Benchmark for rutile FeF2 (P42/mnm)

### C13
| source | value | notes |
|---|---|---|
| AM05 | 71.8 GPa | calculated |
| r2SCAN+D4 | 97.2 GPa | calculated |
| DFT (PBEsol) | 75.2 GPa | calculated |
| PBE0 | 86.6 GPa | calculated |
| MS2 | 91.7 GPa | calculated |
| DFT (r2SCAN) | 90.8 GPa | calculated |
| BLYP | 73.4 GPa | calculated |
| hybrid DFT (HSE06) | 85.7 GPa | calculated |
| revPBE | 68.6 GPa | calculated |
| r2SCAN+rVV10 | 98.8 GPa | calculated |
| rVV10 | 87.9 GPa | calculated |
| optB88-vdW | 86.7 GPa | calculated |
| DFT (PBE) | 79.7 GPa | calculated |
| RPBE | 65.4 GPa | calculated |
| lab | 88.81 GPa | 298 K |

### Bulk modulus
| source | value | notes |
|---|---|---|
| optB88-vdW | 103 GPa | calculated |
| vdW-DF2 | 92.8 GPa | calculated |
| DFT (r2SCAN) | 112 GPa | calculated |
| r2SCAN+rVV10 | 115 GPa | calculated |
| PET-OMat, Reuss's bound at 300 K, on a structure that the potential relaxed and DFT didn't | 85.9 GPa | calculated |
| r2SCAN+D4 | 113 GPa | calculated |
| hybrid DFT (HSE06) | 104 GPa | calculated |
| rVV10 | 103 GPa | calculated |
| PBE+U | 92 GPa | calculated |
| rev-vdW-DF2 | 102 GPa | calculated |
| PBE0 | 104 GPa | calculated |
| vdW-DF-cx | 103 GPa | calculated |
| DFT (PBEsol) | 108 GPa | calculated |
| DFT (PBE) | 95.2 GPa | calculated |
| lab | 100 GPa | - |

### Lattice constant c
| source | value | notes |
|---|---|---|
| DFT (PBEsol) | 3.321 Å | calculated |
| revTPSS | 3.339 Å | calculated |
| MS2 | 3.331 Å | calculated |
| DFT (r2SCAN) | 3.33 Å | calculated |
| r2SCAN+U | 3.322 Å | calculated |
| r2SCAN-L | 3.362 Å | calculated |
| PBE0 | 3.31 Å | calculated |
| hybrid DFT (HSE06) | 3.313 Å | calculated |
| B3LYP | 3.335 Å | calculated |
| vdW-DF2 | 3.413 Å | calculated |
| PBE+U | 3.353 Å | calculated |
| BLYP | 3.378 Å | calculated |
| optB88-vdW | 3.347 Å | calculated |
| DFT (PBE) | 3.351 Å | calculated |
| lab | 3.309 Å | tetragonal |
| lab | 3.308 Å | experiment column |
| lab | 3.308 Å | rutile, single crystal, 298 K, single-crystal X-ray diffraction |
| lab | 3.31 Å | rutile |

### Debye temperature
| source | value | notes |
|---|---|---|
| DFT (PBE) | 398 K | calculated |
| CHGNet 0.3.0 (machine-learned potential) | 303.8 K | calculated |
| PET-OMat-S (machine-learned potential) | 408.5 K | calculated |
| r2SCAN+U, from the elastic constants | 401 K | calculated |
| DFT (r2SCAN) | 415.5 K | calculated |
| r2SCAN+U | 413 K | calculated |
| lab | 298 K | powder, bulk sample, from Mössbauer data, Mössbauer spectroscopy |

### Density
| source | value | notes |
|---|---|---|
| DFT (r2SCAN) | 4.33 g/cm³ | calculated |
| r2SCAN+U | 4.24 g/cm³ | calculated |
| DFT (PBE) | 4.16 g/cm³ | calculated |
| hybrid DFT (HSE06) | 4.22 g/cm³ | calculated |
| PBE+U | 4.03 g/cm³ | calculated |
| r2SCAN+U+rVV10 | 4.29 g/cm³ | calculated |
| DFT (PBEsol) | 4.342 g/cm³ | calculated |
| lab | 4.28 g/cm³ | rutile |

### Curie-Weiss temperature
| source | value | notes |
|---|---|---|
| r2SCAN+U | -73 K | calculated |
| r2SCAN+U fit to orders | -73 K | calculated |
| lab | -117 K | body-centred tetragonal |